According to DFT-r2SCAN, SrAuScSe3 in P2_1/m has a shortest Au–Se bond length of 2.63 Å, a shortest Sc–Se bond length of 2.73 Å and a shortest Sr–Se bond length of 3.09 Å.

According to r2SCAN+rVV10, amorphous Zn56Sn44 oxide (remark: a learned potential made the glass) has an optical relative permittivity ε_opt of 4.28 and a total static dielectric constant of 14.3.

At the DFT-r2SCAN level, TiNb2Ge2 in P4/mbm shows a calculated Eg of 0.00 eV.

According to DFT-r2SCAN, the 193Ir Mössbauer spectrum of La2Ir3PtSn4 in P-4m2 has a mean isomer shift δ with respect to metallic iridium of -0.07 mm/s.

At the DFT-r2SCAN level, CrMo2S4 in C2/c shows a normalized volume derivative of the magnetic moment, (V/M)(dM/dV) of 0.85 and a K of 92.6 GPa.

According to r2SCAN+rVV10, Rb2PrInCl6 in P2_1/c (remark: 4f moments left out) has a net spin moment of 0.00 μ_B/atom.

At the r2SCAN+U level, double perovskite Ca2CrSbO6 shows a spontaneous magnetization of 0.30 T. When it is measured, the saturation moment per atom is 0.236 μB (powder, 5 K, magnetometry).

According to DFT-r2SCAN, LiLuSe2 in R-3m has an average net Bader charge per Li atom of 0.91 e, an average net Bader charge per Lu atom of 1.92 e and an average net Bader charge per Se atom of -1.41 e.

At the r2SCAN + SOC level, ordered HgTe0.75S0.25 in P-4m2 (remark: The undoped crystal's own electrons and holes change the coefficient by 10 μV/K or more up to 10¹⁹ per cm³ at 300 K, up to 10²⁰ at 600 K and up to 10²⁰ at 900 K, and the second set's often at heavier doping and lower temperature too. Those values, of which some even have their sign reversed, hang on the gap, and on giving electrons and holes the same relaxation time. r2SCAN usually makes a gap too narrow) shows a 300 K conductivity-to-relaxation-time ratio (undoped) of 0.59 ×10¹⁸ per Ω m s, a 600 K conductivity-to-relaxation-time ratio (undoped) of 1.8 ×10¹⁸ per Ω m s and a 900 K conductivity-to-relaxation-time ratio (undoped) of 3.4 ×10¹⁸ per Ω m s.

At the DFT-PBEsol level, WCu2 in I4/mmm shows a wavenumber of the lowest-lying optical phonon at the Brillouin zone centre (negative if imaginary) of 141.7 cm^-1.

At the r2SCAN+U+rVV10 level, TlHgMnCl5 in C2/c shows a convex hull distance ΔE_hull of 67 meV per atom, a crystal density of 4.75 g/cc and a formation enthalpy with spin-orbit coupling of -1.119 eV/atom.

According to r2SCAN with HSE06 band edges, the Al(Hg) defect in AgHg2AlS4 in I-42m (in the growth that favours it most) has an E_form (EF at midgap) of -0.29 eV.

According to DFT-r2SCAN, Y2Mn3Ge4 in Cmce has an EFG tensor eigenvalue Vzz for Y of -0.82 ×10²¹ V/m² and an electric field gradient asymmetry η at the yttrium nucleus of 0.69.

At the r2SCAN+rVV10 level, Ta2IrSe6 in C2/m shows a CIE 1976 lightness of 65, a color coordinate a* of 0.00, a b* value of -4 and a chroma C* of 4.

According to DFT-HSE06, Cs2CdSnO4 in I-4 has a calculated minimum direct band gap of 3.38 eV, a bandgap calculated with spin–orbit coupling (SOC) of 3.38 eV and a calculated minimum direct band gap with spin-orbit coupling of 3.38 eV.

At the DFT-r2SCAN level, BeSe in P63/mmc shows an EFG tensor eigenvalue Vzz for Be of 0.03 ×10²¹ V/m², an electric field gradient asymmetry η at the beryllium nucleus of 0.00, a Be quadrupolar coupling magnitude of 0.038 MHz, a max. NQR freq. (Be) of 0.019 MHz, an EFG tensor eigenvalue Vzz for Se of -3.99 ×10²¹ V/m² and an electric field gradient asymmetry η at the selenium nucleus of 0.00.